CsNa2RhCl6 (R-3) by MACE-MPA-0 (machine-learned potential) -> lowest optical phonon at the zone centre (negative if imaginary) 35.09 cm⁻¹
TiNi2Pd3 (Cmmm, #65) by r2SCAN -> volume 13.4 Å³/atom
cinnabar (HgS) (P3221) by PET-MAD-S 1.6+D3(BJ) (machine-learned potential) -> volume 23.9 Å³/atom; vs lab value: volume = 23.55 Å³/atom (diffraction)
LaCoRhGa2 (P21/m, #11) by r2SCAN -> states at the Fermi level per eV per atom of its element (La 5d) 0.68, states at the Fermi level per eV per atom of its element (La 4f) 0.064, states at the Fermi level per eV per atom of its element (Co 3d) 0.92, states at the Fermi level per eV per atom of its element (Rh 4d) 0.30, states at the Fermi level per eV per atom of its element (Ga 4s) 0.036, states at the Fermi level per eV per atom of its element (Ga 4p) 0.34
TiVCr2N4 (Pmm2, #25), under 1.5 GPa pressure by HSE06 (remark: doubtful) -> calculated band gap 0.00 eV
Be3B (Pnma) by r2SCAN -> formation energy 0.06 eV/atom
Ba7Al(BO3)6 (R-3) by r2SCAN -> mean phonon frequency (Ba) 93 cm-1, mean phonon frequency (Al) 343 cm-1, mean phonon frequency (B) 855 cm-1, mean phonon frequency (O) 436 cm-1
SrPtO3 (Cmcm, #63), holes by r²SCAN with spin–orbit coupling (remark: The undoped crystal's own electrons and holes change the coefficient by 10 μV/K or more up to 10¹⁸ per cm³ at 900 K, and the second set's often at heavier doping and lower temperature too. Those values hang on the gap, and on giving electrons and holes the same relaxation time. r2SCAN usually makes a gap too narrow. HSE06 gives these bands a gap of 2.86 eV) -> highest power factor over relaxation time (300 K) 30 ×10¹⁰ W/(m K² s), highest power factor over relaxation time (600 K) 44 ×10¹⁰ W/(m K² s), highest power factor over relaxation time (900 K) 49 ×10¹⁰ W/(m K² s)